formula & space group & system & functional & remark & result & lab value \\
\hline
Sc₃Zr₅ & Cmmm & - & DFT (r2SCAN) & - & reflectance at 450 nm 50 %; reflectance at 550 nm 52 %; reflectance at 633 nm 58 %; reflectance at 650 nm 59 % & - \\
AlF₃(011̄2) [R3̄c] covered by K₃AuO(110) [Pm3̄m] & - & - & r²SCAN+rVV10 & - & work per unit area to separate the interface into two free surfaces 0.27 J/m2; minimum atom–atom distance between film and substrate 2.59 Å; interface dipole -2.08 eV & - \\
As₂Se₃(010) [P2₁/c] covered by SiSe₂(010) [Ibam] & - & - & r²SCAN+rVV10 & - & work per unit area to separate the interface into two free surfaces 0.225 J/m2; minimum atom–atom distance between film and substrate 3.44 Å; interface dipole -0.104 eV & - \\
BaAg₂PdF₆ & C2/m & - & DFT (r2SCAN) & - & E_f -2.1 eV/atom & - \\
Si(100) [Fd3̄m] covered by SrO₂(001) [I4/mmm] & - & - & r²SCAN+rVV10 with HSE06 band edges & - & valence-band offset (SrO₂ minus Si) -1.56 eV; conduction-band offset (SrO₂ minus Si) 2.03 eV & - \\
R-3m Bi2Te3(0001) on P63/mmc WS2(0001) & - & - & r²SCAN+rVV10 & - & work per unit area to separate the interface into two free surfaces 0.28 J/m2; minimum atom–atom distance between film and substrate 3.49 Å; interface dipole -0.08 eV & - \\
ordered Mg₀.₂Cd₀.₈Se & I4̄ & - & hybrid DFT (HSE06) & - & calculated minimum direct energy gap 1.94 eV & - \\
chalcopyrite AgAlSe₂ & - & - & hybrid DFT (HSE06) & - & calculated VBM–CBM gap 2.3 eV & band gap = 2.55 eV \\
Ni₅Au & P4/mmm & - & HSE12s & doubtful: the cell isn't fully relaxed & density of states N(E) averaged over approximately EF ± 0.2 eV 0.309 states/eV per atom; spin polarization around the Fermi energy -31.55 %; max. atomic spin moment ms 1.245 Bohr magnetons & - \\
PtTe2 & P-3m1 & - & vdW-DF-cx & - & calculated density 10.18 g/cm3; E_hull (compound itself excluded from the hull) -75 meV atom⁻¹; DOS at the Fermi level 0.46 per eV per atom & density = 10.16 g/cm³ (moncheite) \\
perovskite YRuO₃ & - & +2.4% (010) biaxial strain & MS-PBEl & - & net spin moment 0.2 μB/atom & - \\
La₂CuSi₃ & P6̄m2 & - & optB88-vdW & - & V/N 22 Å³ per atom & - \\
BaInGaF₆ & P3m1 & - & DFT (r2SCAN) & - & mass-specific isochoric heat capacity at 298 K 0.456 kJ/(kg K) & - \\
ScIr2Ga & P4/mmm & - & DFT (r2SCAN) & - & N(EF) with SOC 0.28 per eV per atom & - \\
Ta₅Nb₂ & I4/mmm & - & DFT (r2SCAN) & - & Re(ε) at 633 nm -3.6; imaginary part of the dielectric function at 633 nm 8.6 & - \\
interface between CoSi₂ and Si(001), with interfacial Be & - & - & r²SCAN with HSE06 band edges & this method failed its lab check & Schottky barrier Φn 0.54 eV; Schottky barrier Φp 0.58 eV & - \\
InLaPt₂Al₂ & P3̄m1 & - & hybrid DFT (HSE06) & - & calculated VBM–CBM gap 0.0 eV & - \\
KMg₂MoF₈ & C2/m & - & r²SCAN+U & - & electron eff. mass (3° off the (100) normal) 0.65 m_0; electron effective mass perpendicular to that direction 0.57 m_0 & - \\
BaUO₄ & Pbcm & (102) slab & DFT (r2SCAN) & - & surface IP 5.8 eV & - \\
Ca₃PbS₄ & P4/mmm & at 6 GPa & hybrid DFT (HSE06) & - & calculated Eg (direct) 1.523 eV & - \\
ordered Mg₀.₅Cd₀.₅Te & I4̄2d & hydrogen in an interstitial position & DD-RSH-CAM & - & E(-1/+1) - E_VBM 1.58 eV; E_CBM - E(-1/+1) 1.40 eV & - \\
IrNi₃Cu₄ & Cmm2 & - & DFT (r2SCAN) & - & net spin moment 0.3 μB/atom & - \\
Tl₂S & R3 & - & HSE06+D3 & - & E_f -0.3 eV/atom & Tl2S (R-3): formation enthalpy = -97.1 kJ/mol (298 K) \\
CoNiW₂As₄ & P3̄m1 & - & SevenNet-l3i5 (machine-learned potential) & - & E_f -0.1 eV/atom & - \\
LaMg₂NbN₄ & Pmn2₁ & nitrogen-site vacancy, crystallographic site 4b, atomic coordinates (0.22, 0.66, 0.61) & r²SCAN with HSE06 band edges & further charges may be stable & E(+2/+3) - E_VBM 0.12 eV; E_CBM - E(+2/+3) 3.39 eV; E(+1/+2) - E_VBM 1.04 eV; E_CBM - E(+1/+2) 2.46 eV; E(0/+1) - E_VBM 2.79 eV; E_CBM - E(0/+1) 0.72 eV & - \\
InGaB₂N₄ & I4̄2m & neutral indium-site vacancy, calculated in a cell of 32 atoms & DFT (r2SCAN) & - & mean radial displacement of the defect's first coordination shell (positive outward) 0.025 Å; largest displacement of a host atom 0.048 Å & - \\
Nb₄B₂SnS & P6̄m2 & - & r²SCAN+D3(BJ) & doubtful: the average over energy may be far from the value at the Fermi level itself, and can even change the other way & density of states N(E) averaged over approximately EF ± 0.4 eV 0.376 states/eV per atom & - \\
amorphous HfO2 & - & interstitial Ag & hybrid DFT (HSE06) & this method missed its lab check; a learned potential made the glass & std. dev. over sites, vertical level vs. VBM, +2 → +1 0.19 eV; std. dev. over sites, vertical level vs. VBM, 0 → +1 0.30 eV; std. dev. over sites, vertical level vs. VBM, 0 → -1 0.36 eV; std. dev. over sites, vertical level vs. VBM, -1 → 0 0.26 eV & - \\
BaMgAu₂Ga & I4̄m2 & (100) slab, 4.4 Å thick film & vdW-DF-C09 & doubtful & density of states N(E) averaged over approximately EF ± 0.2 eV 0.423 states/eV per atom & - \\
In₀.₇₅Ga₀.₂₅Se & P6₃/mmc & statistically disordered mixed crystal & r²SCAN+rVV10 & - & E_mix 9.8 meV atom⁻¹; symmetric Margules parameter W 0.104 eV per shared site; calculated density 5.35 g/cm3; volume in excess of the Vegard's law prediction 0.2 % & - \\
ZrGeO₄ & I4₁/amd & calculated at 300 K & DFT (r2SCAN) & - & frequency below which phonons contribute 50% of κL 96 cm-1; frequency below which phonons contribute 90% of κL 235 cm-1 & - \\
hcp Hf & - & - & HSE06+D3 & - & lattice parameter along the a axis 3.169 Å; unit-cell parameter c 4.997 Å & a = 3.195 Å \\